With r2SCAN+rVV10, we obtain for RbCu2ThCl8 (P-1) a volume per atom of 27.6 Å³ per atom.
Calculations on W2MoCo2Ni7 (C2/m) (-4.5% biaxial strain in the (010) plane) with EAM (force field) yield a volume per atom of 12.4 Å³ per atom.
Calculations on ScOs3B2 (P6/mmm) with DFT (r2SCAN) yield a volume per atom of 12.8 Å³ per atom.
Calculations on delafossite CuInO2 (R-3m) with r2SCAN+rVV10 yield a volume per atom of 13.6 Å³ per atom. Measurements on it find a volume of 13.60 Å³/atom (diffraction).
With hybrid DFT (HSE06), we obtain for NaIBr2 (R-3m) a volume per atom of 38.6 Å³ per atom.
Calculations on C4H6O2S2 (P-1) with r2SCAN+rVV10 yield a volume per atom of 10.3 Å³ per atom. In the lab, C4H6O2S2 (P-1) shows a volume of 10.92 Å³/atom (153 K, diffraction).
Calculations on Ba5Mg2 (Ibam) with DFT (r2SCAN) yield a volume per atom of 51.6 Å³ per atom.
Calculations on Ag3Hg2In (P2/c) with DFT (PBEsol) yield a volume per atom of 18.9 Å³ per atom.
With DFT (PBEsol), we obtain for SiS2 (P3221) a volume per atom of 21.0 Å³ per atom. In experiments on SiS2 (I-42d), the volume is 21.34 Å³/atom (diffraction).
With r2SCAN+rVV10, at 300 K with vibrations, we obtain for LaAgSb2 (P4/nmm) a volume per atom of 26.8 Å³ per atom.
Calculations on IrAsS4 (C2/m) with r2SCAN+rVV10 yield a volume per atom of 19.2 Å³ per atom.
Calculations on Sr2PtCuAl4 (Pm) with DFT (PBEsol) yield a volume per atom of 21.3 Å³ per atom.
Calculations on Sc2C (P-3m1) with DFT (r2SCAN) yield a volume per atom of 18.1 Å³ per atom.
Calculations on MgGa2F6 (C2/c) with DFT (r2SCAN) yield a volume per atom of 14.8 Å³ per atom.
With r2SCAN+D3(BJ)-ATM, we obtain for ordered CuIn0.5Al0.5Se2 (I-4) a volume per atom of 22.8 Å³ per atom.
Calculations on Ti3Te (Cmcm) with hybrid DFT (HSE06) yield a volume per atom of 18.2 Å³ per atom.